* RbNa2SbS4 (space group I-42m, #121): r²SCAN+rVV10 magnitude of C_Q(Na) 3.74 MHz, highest pure quadrupole resonance frequency of sodium 1.87 MHz, principal component of the electric field gradient at the antimony site 0.90 ×10²¹ V/m², EFG asymmetry parameter η at the Sb site 0.00, magnitude of C_Q(Sb) 11.9 MHz, highest pure quadrupole resonance frequency of antimony 3.56 MHz
* Sr2IrInO6 (strontium iridium indium oxide) (space group C2/m, #12), -0.75% biaxial strain in the (001) plane: MACE-MPA-0 (machine-learned potential) energy relative to the unstrained structure 0.880 meV/atom, mean in-plane stress σ_∥ (positive = tensile) -1.390 GPa
* K2AgO(NO3) (space group Pca21, #29): r²SCAN total magnetic moment per atom 0.00 μ_B/atom
* Ta2Pd3Se8 (tantalum palladium selenide) (space group Pbam, #55), arsenic atom occupying a selenium lattice site (AsSe), site 4g at 0.03 0.84 0, in the growth that favours it most: r²SCAN with HSE06 band edges defect formation energy at mid-gap 1.12 eV
* gamma-trititanium pentaoxide: GW (G0W0@HSE06) calculated E_g 0.77 eV; vs experiment: Ti3O5 (C2/m): band gap = 0.3 eV (single crystal, 295 K, onset of optical conductivity from polarized reflectivity)
* Bi2CuInO6 (bismuth copper indium oxide) (space group P-1, #2): HSE06+D3 maximum local magnetic moment 0.72 μB, spontaneous magnetization 0.00 T, energetic preference for ferromagnetism over the lowest-lying alternative ordering -93 meV per magnetic atom
* Hf-V-Pd compound HfVPd6 (space group P4/mmm, #123): r²SCAN interband imaginary permittivity ε″ at 0.5 eV 25, interband imaginary permittivity ε″ at 0.75 eV 22, interband imaginary permittivity ε″ at 1 eV 15, interband imaginary permittivity ε″ at 1.25 eV 19, interband imaginary permittivity ε″ at 1.5 eV 23, interband imaginary permittivity ε″ at 2 eV 40
* ScMgIr (space group P-62m): r²SCAN N_3d(E_F) of Sc in states/(eV·Sc atom) 0.54, N_5d(E_F) of Ir in states/(eV·Ir atom) 0.25
* amorphous In59Zn41 oxide: r²SCAN with HSE06's shift (remark: a learned potential made the glass) refractive index at a wavelength of 633 nm 2.173
* Hf2Zr2P (hafnium zirconium phosphide) (space group P-3m1, #164): SevenNet-l3i5 (machine-learned potential) min. optical phonon freq. at Γ (imag. as negative) 62.76 cm⁻¹
* FeCu2Al4 (space group R-3m), (11-20) surface, 10.2 Å film: GGA-PBEsol density of states within about 0.2 eV of the Fermi energy 0.411 states/eV per atom, spin polarization near the Fermi level -9.28 %, highest spin magnetic moment among all atomic sites 1.128 μB
* Y3AlO6 (yttrium aluminum oxide) (space group R3, #146), at 6 GPa: AM05 calculated E_g 4.71 eV
* CsLiCdP2O7(110) surface (space group Pmc21, #26), 2 Cs termination above O, from the bulk band edges: HSE conduction band minimum below the vacuum level 1.27 eV
* Ru-Sn compound Ru3Sn7 (space group Im-3m, #229): AM05 V/N 20.3 Å3/atom; vs experiment: volume = 20.46 Å³/atom (293 K, diffraction)
* Mo-Pt-Cu compound Mo2PtCu (space group Pmm2, #25): r²SCAN mass density 12.94 g/cm3, average nearest-neighbour interatomic distance 2.665 Å, a 2.688 Å, unit-cell parameter b 4.408 Å, c lattice constant 4.878 Å, ⟨d⟩ from the Cu site to its 12 NNs 2.729 Å
* La-Sc-Au compound La2ScAu2 (space group P4/mbm, #127): r²SCAN total magnetic moment per atom 0.03 μ_B/atom
* Nd2CN2O2 (space group P-3m1, #164): PBEsol+SOC total magnetic moment per atom 0.84 μ_B/atom
* OsO2 (space group P42/mnm): r²SCAN density of electronic states at ε_F 0.35 per eV per atom
* alpha-trimagnesium dinitride, at 300 K: r²SCAN cutoff frequency for 50% of the phonon heat transport 88 cm⁻¹, cutoff frequency for 90% of the phonon heat transport 193 cm⁻¹
* Ca-Ni-Zn compound Ca3Ni3Zn8 (space group Immm, #71): r²SCAN density of electronic states at ε_F 0.50 per eV per atom
* Ta-Pd-Zn compound TaPd5Zn4 (space group P4/mmm, #123): vdW-DF2 (remark: doubtful: it includes the strain energy of another functional's geometry) ΔH_f -0.32 eV per atom
* Cs3Bi2Br9 (caesium bismuth bromide) (space group P-3m1, #164), CB electrons: r²SCAN + spin-orbit coupling Seebeck coefficient at 600 K and a carrier concentration of 1e+18 cm⁻³ -563 uV/K, Seebeck coefficient at 600 K and a carrier concentration of 1e+19 cm⁻³ -366 uV/K, Seebeck coefficient at 600 K and a carrier concentration of 1e+20 cm⁻³ -183 uV/K, Seebeck coefficient at 600 K and a carrier concentration of 1e+21 cm⁻³ -40 uV/K
* AlN (aluminium nitride) (space group F-43m, #216): HSE06+D3 total magnetic moment per atom 0.00 μ_B/atom
* Ba2TaO4 (barium tantalum oxide) (space group I4/mmm, #139): HSE min. optical phonon freq. at Γ (imag. as negative) 85.69 cm⁻¹